When AgCl₇Rb₂ (C2/m, monoclinic) is calculated with r²SCAN+rVV10, the electron band mass is 0.95 m₀. When a (001)-oriented surface of Ca₂LaO₆Sb (P2₁/c, monoclinic) (thickness t = 4.1 Å) is calculated with hybrid DFT (HSE06), the surface energy γ is 1.46 J m⁻². We ran r²SCAN+U on B₄DyFe₃O₁₂ (P3₁21, trigonal) and found that its mean Bader atomic volume of dysprosium is 13.5 Å3, its mean Bader atomic volume of iron is 7.6 Å3, its mean Bader atomic volume of boron is 1.5 Å3 and its mean Bader atomic volume of oxygen is 13.0 Å3. We ran r²SCAN+U on BaFeO₈Se₂ (P1̄, triclinic) (T = 600 K) and found that its median phonon mean free path for heat conduction is 4.9 nm, its median group velocity vg of the heat carriers is 2.3 km s⁻¹ and its κ-weighted median phonon relaxation time is 1.8 ps. We ran hybrid DFT (HSE06) on a neutral Ag vacancy defect (VAg) in AgGa₇ (Fm3̄m, cubic) (supercell of 32 atoms) and found that its electronic density of states near the Fermi level (within about 0.4 eV) is 0.340 states/eV per atom. When TiTe3 (P4/mmm) is calculated with DFT (PBEsol) (remark: doubtful), the ⟨vF⟩ is 4.423 10⁵ m/s. When Na2NiCl5 (P21/m) is calculated with hybrid DFT (HSE06), the calculated band gap is 1.54 eV. We ran HSE06+SOC on Ba₃Sn₂ (P4₃2₁2, tetragonal) and found that its equilibrium electron-hole pair density of the undoped crystal at 600 K is 4.1e+17 per cm³ and its equilibrium electron-hole pair density of the undoped crystal at 900 K is 8.3e+18 per cm³. When a neutral Al vacancy defect (VAl) (8-fold site) in Al₃NbNi₂ (P4/mmm, tetragonal) (24-atom supercell, elemental reference states) is calculated with DFT (PBEsol), the E_f is 2.99 eV. When Nb2Co3Ga (P63/mmc) is calculated with PBEsol+DMFT at 600 K with a fixed double counting, the relative DMFT spectral weight of the magnetic ions at the poorer gap edge (taken as 0 for no gap or a gap set by a wide band) is 0.00 %. We ran DFT (r2SCAN) on an electron trapped by its own lattice distortion in inverse spinel Ga₂MgO₄ (Imma, orthorhombic) (remark: no self-trapped carrier was found) and found that its energy gain of the trapped state over the delocalized state is 0.00 eV. When Br₈CuK₃Na₃ (C2/m, monoclinic) is calculated with r²SCAN+U+rVV10, the Weiss temperature θW is -1.2 K. When triclinic NbS₃ is calculated with GW (G0W0 from r²SCAN), the calculated smallest direct band-gap energy Eg,dir is 1.37 eV, the Z_VBM is 0.74, the renormalisation factor Z at the conduction-band minimum is 0.75, the calculated energy gap including spin-orbit interaction is 1.10 eV and the calculated minimum direct band gap with spin-orbit coupling is 1.37 eV. In the lab, NbS3 (P-1) shows a band gap of 1.0 eV (photoconduction edge). In the lab, NbS3 (type II, P21/m) shows a band gap of 0.38 eV (Peierls (CDW) gap 2Δ, below the Peierls transition, resistivity). When BeN₄SrTh₂ (Cmcm, orthorhombic) is calculated with r²SCAN+SOC, the VB spin splitting is 0.00 meV, the spin-splitting parameter α of the valence band is 0.00 eV Å, the conduction-band spin splitting is 0.00 meV and the CB spin-splitting coefficient α is 0.00 eV Å. We ran r²SCAN+rVV10 on B₃Cl₆H₆N₃ (Pnma, orthorhombic) and found that its ΔE_hull is 16 meV/atom, its cohesive energy per atom is 4.05 eV atom⁻¹ and its calculated density is 1.96 g/cm3. As measured, it has a density of 1.87 g/cm³ (single crystal). When a Cu₂SnS₃ (010) [Cc]/GaAs (110) [F4̄3m] heterostructure is calculated with r²SCAN+rVV10 with HSE06 band edges, the ΔEv (Cu₂SnS₃ relative to GaAs) is 0.0731 eV and the ΔEc (Cu₂SnS₃ relative to GaAs) is -0.630 eV. We ran r²SCAN+U on EuO₈P₂Sr₂ (R3̄m, rhombohedral) and found that its mean local plus induced spin moment per Eu atom is 6.99 Bohr magnetons. We ran DFT (r2SCAN) on NaO₁₂Ra₄Sb₃ (Im3̄m, cubic) and found that its highest NQR transition frequency for Sb is 131 MHz. When CaPaUS6 (P-31c) is calculated with r²SCAN+rVV10, the magnitude of e²qQ/h at the S site is 1.10 MHz and the highest NQR transition frequency for S is 0.598 MHz. When antisite Cu on the Mg sublattice (CuMg) in Cu₂MgO₄ (I4₁/a, tetragonal) is calculated with r²SCAN with HSE06 band edges, the structural relaxation energy after a defect of charge 0 captures a hole is 0.16 eV, the average phonon energy for hole capture in charge state 0 is 43 meV, the lower-bound estimate of the Huang–Rhys parameter S for hole trapping in charge state 0 is 3.8 and the emission FWHM at 300 K for hole capture in charge state 0 is 0.24 eV. We ran DFT (r2SCAN) on Y6SnS5 (C2/m) and found that its formation enthalpy is -2.01 eV atom⁻¹. We ran r²SCAN+SOC on CrS₃Ti (R3̄, rhombohedral) and found that its spin contribution to the magnetization is 0.53 T. We ran DFT (r2SCAN) on a (210)-oriented surface of N₄NbTi₃ (Pm3̄m, cubic) (top layer TiN (out of TiNbN₂), then Ti₂N₂) and found that its WF is 2.89 eV. When CaCs₂H₄ (I4/mmm, tetragonal) (T = 300 K) is calculated with DFT (r2SCAN), the lattice contribution to the thermal conductivity along a within one grain of size 100 nm is 3.1 W/m-K, the lattice contribution to the thermal conductivity along b within one grain of size 100 nm is 3.1 W/m-K and the phonon thermal conductivity in the c direction inside one 100 nm grain is 1.1 W/m-K. We ran DFT (r2SCAN) on TiFe3As4 (Pm) and found that its V/N is 15.4 Å^3/atom. We ran HSE06+D3(BJ) on CuF3 (C2/m) (remark: doubtful: the result may have an error that comes from the set-up or the analysis) and found that its strong-absorption edge at α = 10 × 10⁴ cm⁻¹ is 4.035 eV, its 589 nm reflectivity is 8.690 %, its refractive index at a wavelength of 589 nm is 1.836, its refractive index at a wavelength of 193 nm is 0.672 and its k at 193 nm is 0.946. We ran PET-MAD-S 1.6 (machine-learned potential) on Ag₂Au₂CuSn (R3m, rhombohedral) (remark: without LO-TO splitting) and found that its maximum zone-center phonon frequency (no LO-TO splitting) is 172 cm-1. When ScV2Al4 (I4/mmm) (at 8 GPa) is calculated with DFT (LDA), the calculated band gap is 0.00 eV. We ran DFT (r2SCAN) on chalcopyrite As₂GeZn and found that its static k value is 15.1. When B₂GaNi₅Sc₂ (P4/mbm, tetragonal) is calculated with DFT (r2SCAN), the R(450 nm) is 41 %, the R(550 nm) is 45 %, the R(633 nm) is 49 % and the R(650 nm) is 49 %. We ran r²SCAN+SOC on Ga2AsS4 (P4/nnc) and found that its VB spin splitting is 0.00 meV, its spin-splitting parameter α of the valence band is 0.00 eV Å, its conduction-band spin splitting is 0.00 meV and its CB spin-splitting coefficient α is 0.00 eV Å. When O₇SU₃ (Pm, monoclinic) is calculated with r²SCAN+U shifted to the HSE06 gap, the long-wavelength index of refraction is 2.49, the high-frequency dielectric constant ε∞ is 6.22, the refractive index at a wavelength of 589 nm is 2.85, the zero-frequency electronic birefringence Δn(0) is 0.433, the Δn at 589 nm is 0.915 and the direct absorption edge (α = 1 μm⁻¹) is 2.26 eV.